{"compound": "tetragonal Al2 In1 Zn2", "space_group": "I4/mmm, #139", "method": "DFT (r2SCAN)", "near-Fermi-level density of states (DOS, window half-width ≈ 0.2 eV) [states/eV per atom]": 0.240}
{"compound": "triclinic Fe4 Ni7 Pd1", "space_group": "P-1, #2", "method": "DFT (r2SCAN)", "resistivity × MFP, worst axis [×10⁻¹⁶ Ω m²]": 12.8, "spin polarization of the current [%]": 81}
{"compound": "orthorhombic In4 Pt1 Y1", "space_group": "Cmcm, #63", "system": "(100) face", "method": "DFT (r2SCAN)", "surface formation energy [J/m²]": 0.91}
{"compound": "HP2-SiS2", "method": "r2SCAN shifted to the HSE06 gap", "direct optical absorption onset E_onset at 1 μm⁻¹ [eV]": 4.10, "theoretical absorption onset energy minus bandgap [eV]": 0.24, "direct optical absorption onset E_onset at 10 μm⁻¹ [eV]": 4.73, "direct absorption coefficient at 589 nm [per μm]": 0.00, "maximum theoretical PV efficiency for a 0.5-micrometer-thick absorber (direct absorption only) [%]": 0.0}
{"compound": "TlSn2Te3", "space_group": "P-3m1", "system": "spin-orbit: if heavy", "method": "the bands' velocities (r2SCAN, with PBEsol's spin-orbit correction)", "ωp (r2SCAN + SOC correction, if any) [eV]": 3.25}
{"compound": "tetragonal Ba2 In1 Mo1 O6", "space_group": "I4/mmm, #139", "method": "r2SCAN+U", "n-type DOS effective mass [mₑ]": 3.6, "Nc at 300 K [cm^-3]": 1.7e+20, "ΔE to next CB (same spin) [eV]": 0.18, "valence-band hole effective mass [mₑ]": 5.3, "valence band DOS mass [mₑ]": 5.6, "hole effective density of states (Nv) at 300 K [cm^-3]": 3.4e+20}
{"compound": "NbS2Br2", "space_group": "P-1", "system": "at 300 K", "method": "r2SCAN+rVV10", "a-axis lattice thermal conductivity of a single 100 nm grain [W/m-K]": 4.8, "lattice contribution to the thermal conductivity along b within one grain of size 100 nm [W/m-K]": 4.8, "lattice thermal conductivity κL of an individual 100 nm crystallite along the c axis [W/m-K]": 1.2}
{"compound": "trigonal B1 In4 N3 Ti8", "space_group": "P-3m1, #164", "method": "DFT (r2SCAN)", "optical reflectivity R at 450 nm [%]": 51, "optical reflectivity R at 550 nm [%]": 53, "optical reflectivity R at 633 nm [%]": 52, "optical reflectivity R at 650 nm [%]": 53}
{"compound": "hexagonal InGaO3", "space_group": "P6_3/mmc, #194", "method": "rVV10", "volume per atom [Å3/atom]": 12.1, "measured": "volume = 11.42 Å³/atom (diffraction)"}
{"compound": "trigonal Ag1 Cs1 Fe2 I8", "space_group": "P-3, #147", "method": "hybrid DFT (HSE06)", "maximum magnitude of the atomic-sphere moment μ(Fe) [Bohr magnetons]": 3.87, "maximum magnitude of the atomic-sphere moment μ(I) [Bohr magnetons]": 0.13}
{"compound": "BaGaN", "space_group": "C2/m", "method": "DFT (r2SCAN)", "distance between nearest nitrogen atoms [Å]": 1.24, "distance between nearest gallium atoms [Å]": 2.52, "nearest-neighbour bond length d(Ba–N) [Å]": 2.67}
{"compound": "Hf2TaFe", "space_group": "P4/mmm", "method": "DFT (r2SCAN)", "Curie point [K]": 314, "magnetic ordering temperature in the mean-field approximation [K]": 428, "Weiss temperature [K]": 428}
{"compound": "rhombohedral I6 In2 Mg1", "space_group": "R3, #146", "method": "r2SCAN+rVV10", "energy above the convex hull [meV per atom]": 51, "E_coh [eV atom⁻¹]": 2.51, "density ρ [g cm⁻³]": 4.68, "formation energy with SOC [eV atom⁻¹]": -0.734}
{"compound": "pyrochlore In2Si2O7", "method": "hybrid DFT (HSE06)", "volume per atom [Å3/atom]": 9.5, "measured": "In2Si2O7 (C2/m): volume = 11.89 Å³/atom (300 K, diffraction)"}
{"compound": "tetragonal As2 Ca1 Cu1 Pd1", "space_group": "I-4m2, #119", "method": "DFT (r2SCAN)", "ΔEf [eV atom⁻¹]": -0.68}
{"compound": "orthorhombic Cu1 La1 S1 Se2 Sn1", "space_group": "Cmcm, #63", "method": "DFT (r2SCAN)", "effective mass of electrons [mₑ]": 0.92}
{"compound": "ZnHg4S2Se3", "space_group": "Imm2", "method": "PET-MAD-S 1.6 (machine-learned potential)", "remark": "without LO-TO splitting", "ω_max(Γ) [cm-1]": 248}
{"compound": "monoclinic Al1 Ca2 Na5 O16 P4", "space_group": "Cc, #9", "method": "DFT (r2SCAN)", "∂Eg/∂p [meV/GPa]": 75.0, "theoretical volume deformation potential of the band gap aV [eV]": -4.34, "K [GPa]": 57.9}
{"compound": "monoclinic Bi2 Te3", "space_group": "C2/m, #12", "system": "holes", "method": "HSE06 + SOC", "absolute Seebeck coefficient S(T = 900 K) at doping level N = 1e+18 cm⁻³ [uV/K]": -37, "absolute Seebeck coefficient S(T = 900 K) at doping level N = 1e+19 cm⁻³ [uV/K]": -10, "absolute Seebeck coefficient S(T = 900 K) at doping level N = 1e+20 cm⁻³ [uV/K]": 165, "absolute Seebeck coefficient S(T = 900 K) at doping level N = 1e+21 cm⁻³ [uV/K]": 99}
{"compound": "orthorhombic Cu1 F8 Li2 Ru1", "space_group": "Cmmm, #65", "method": "DFT (r2SCAN)", "ΔEf [eV atom⁻¹]": -2.37}
{"compound": "orthorhombic O4 Sn1 Sr2", "space_group": "Cmce, #64", "system": "(110) face, 7.8 Å slab", "method": "MACE-MPA-0 (machine-learned potential)", "surface formation energy [J/m²]": 1.05}
{"compound": "YSF", "space_group": "Pnma", "method": "DD-r2SCANH", "theoretical Eg [eV]": 4.71}
{"compound": "crystalline Ta3NbC4 electrode on a-Al2O3, with 7 O/nm² at the interface", "method": "r2SCAN with HSE06 band edges", "remark": "a learned potential made the glass; doubtful", "p-type SBH [eV]": 3.783}
{"compound": "CrSbO4", "space_group": "I-4m2", "method": "r2SCAN+U", "Cr-site Vzz [×10²¹ V/m²]": -0.049, "(Vxx − Vyy)/Vzz at the Cr site": 0.00, "modulus of the chromium nuclear quadrupole coupling e²Qq/h [MHz]": 0.177, "highest Cr NQR frequency [MHz]": 0.088, "Sb-site Vzz [×10²¹ V/m²]": -15.3, "(Vxx − Vyy)/Vzz at the Sb site": 0.00}
{"compound": "cubic Ga1 Li2 Pt1", "space_group": "F-43m, #216", "method": "DFT (r2SCAN)", "Pt 5d PDOS per atom integrated over occupied states": 9.2, "EF-referenced center of mass of the occupied Pt 5d partial DOS [eV]": -3.42, "Ga 4s PDOS per atom integrated over occupied states": 1.3, "EF-referenced center of mass of the occupied Ga 4s partial DOS [eV]": -6.83, "Ga 4p PDOS per atom integrated over occupied states": 2.6, "EF-referenced center of mass of the occupied Ga 4p partial DOS [eV]": -3.04}
{"compound": "L10 CoPt", "space_group": "P4/mmm, #123", "system": "shear strain of +2.25% between the [100] and [001] directions", "method": "DFT (PBEsol)", "theoretical Eg [eV]": 0.00, "measured": "unstrained CoPt (phase not stated): band gap = 0 eV (metallic, no gap)"}
{"compound": "CaNb2O4", "space_group": "Pbcm", "system": "at 300 K", "method": "DFT (r2SCAN)", "median phonon MFP for thermal transport [nm]": 68, "median group velocity vg of the heat carriers [km s⁻¹]": 4.4, "τ_median of heat-conducting phonons [ps]": 14}
{"compound": "rhombohedral Al3 N1 O3", "space_group": "R-3m, #166", "system": "O vacancy", "method": "r2SCAN with HSE06 band edges", "ε(1+/2+) − Ev [eV]": 2.16, "Ec − ε(1+/2+) [eV]": 3.69, "ε(0/1+) − Ev [eV]": 2.59, "Ec − ε(0/1+) [eV]": 3.27, "ε(1−/0) − Ev [eV]": 5.69, "Ec − ε(1−/0) [eV]": 0.16}
{"compound": "triclinic Ag4 Ga2 In5", "space_group": "P-1, #2", "method": "DFT (r2SCAN)", "Ga 4s PDOS per atom integrated over occupied states": 1.3, "EF-referenced center of mass of the occupied Ga 4s partial DOS [eV]": -5.79, "Ga 4p PDOS per atom integrated over occupied states": 2.1, "EF-referenced center of mass of the occupied Ga 4p partial DOS [eV]": -3.65}
{"compound": "tetragonal Ag3 La2 Y1", "space_group": "P4/mmm, #123", "method": "DFT (r2SCAN)", "L* value": 73, "color coordinate a*": 4, "b*": -1, "chroma in the CIE L*a*b* colour space": 4}
{"compound": "tetragonal H1 V2", "space_group": "I4_1/amd, #141", "method": "DFT (r2SCAN)", "intrinsic resistivity at 300 K [μΩ-cm]": 26.0}
{"compound": "Rb2CaP4O12", "space_group": "I-4", "method": "DFT (r2SCAN)", "energy separation between the two highest valence bands [eV]": 0.01}